DFT-r2SCAN run on Ir2InB2 (I4/mmm) finished: incompressibility = 198 GPa
PET-OMat-S (machine-learned potential) run on Ba2UMnO6 (Fm-3m) (remark: doubtful: the cell is unstable against strain in DFT) finished: incompressibility = 99 GPa
DFT-r2SCAN run on CaLaAuSn (F-43m) finished: incompressibility = 56 GPa
r²SCAN+rVV10 run on Sr3Al2O6 (I4/mmm) finished: incompressibility = 138 GPa
DFT-r2SCAN run on HfW2GaC2 (P63/mmc) finished: incompressibility = 250 GPa
DFT-r2SCAN run on GdAl (Cmcm) finished: incompressibility = 64 GPa
DFT (LDA) run on SrMg2In (F-43m) finished: incompressibility = 38 GPa
DFT-r2SCAN run on LaY2Ni4Al2 (C2/m) finished: incompressibility = 95 GPa
rVV10 run on CdGa2GeO6 (P-3m1) finished: incompressibility = 87 GPa
DFT-r2SCAN run on Sc₄C₃ (I-43d) finished: incompressibility = 118 GPa [experimental value: bulk modulus = 157 GPa]
DFT-r2SCAN run on ordered Cs₀.₅Na₀.₅C (Pbcm) finished: incompressibility = 23 GPa
DFT-r2SCAN run on Mg₃GaSn₄ (Pmmm) finished: incompressibility = 51 GPa
DFT-r2SCAN run on TiCoC (P-62m) finished: incompressibility = 275 GPa
DFT-r2SCAN run on Ca2Mg3Ag (P63/mmc) finished: incompressibility = 36 GPa
DFT-r2SCAN run on Mg₃TiZn₈ (P3m1) finished: incompressibility = 83 GPa
DFT-r2SCAN run on Fe₈RhS₈ (Fmmm) finished: incompressibility = 80 GPa